Simulation summary

Compound, Symmetry, System, observed, Functional, Remark, Result
Cs₂KAu₃As₂, R-3m, -, -, r2SCAN+rVV10, -, ΔE(VB1–VB2) 0.09 eV
Ba2Ta5O9, P4/mmm, -, -, r2SCAN, -, modulus of elasticity in shear 127 GPa; Young's modulus E 316 GPa
MgSiPAs, Cc, "(010) surface, 12.4 Å film", -, HSE06, -, calculated Eg 1.65 eV
Mn7Ni4Al5, P4mm, -, -, "r2SCAN, from the elastic constants", -, vL (polycrystal) 5.83 km/s; polycrystalline transverse sound velocity 3.52 km/s; θD from the elastic constants Cij 490 K
Mn₂Fe₄GeGa, Amm2, -, -, PBEsol+DMFT, -, largest long-lived d-shell local moment in the paramagnetic state 2.120 μB; maximum instantaneous local moment of a d shell 2.724 μB
monoclinic GaAlO3, C2/m, "F on O's site, site 4i at 0.17 0 0.62, in the growth that favours it most", -, r2SCAN with HSE06 band edges, further charges may be stable, midgap formation energy 0.06 eV
UMnAl₂, Cmcm, -, -, r2SCAN, -, electronic DOS at the Fermi energy 0.87 per eV per atom
La3Y12Sc, P4/mmm, -, -, r2SCAN, -, mean atomic volume 33.9 A^3/atom
CrSBr, F-43m, -, "CrSBr (orthorhombic layered van der Waals, Pmmn): saturation moment per atom = 0.9167 μB (single crystal, in a saturating field, magnetization)", r2SCAN, -, magnetic moment per atom 1.00 μB per atom
La2NiAu2, C2/m, -, -, r2SCAN, -, "Au 5d orbital occupancy per atom 9.6; gold 5d band centre (filled states only, Fermi level at zero) -5.00 eV"
NbPd₁₂Ga₃, P4/mmm, -, -, r2SCAN, -, electronic DOS at the Fermi energy 0.54 per eV per atom
AgCN₄H₄, P-1, holes, -, HSE06 + SOC, -, thermoelectric power (TEP) at 600 K with doping of 1e+18 per cubic centimetre 668 μV/K; thermoelectric power (TEP) at 600 K with doping of 1e+19 per cubic centimetre 470 μV/K; thermoelectric power (TEP) at 600 K with doping of 1e+20 per cubic centimetre 273 μV/K; thermoelectric power (TEP) at 600 K with doping of 1e+21 per cubic centimetre 97 μV/K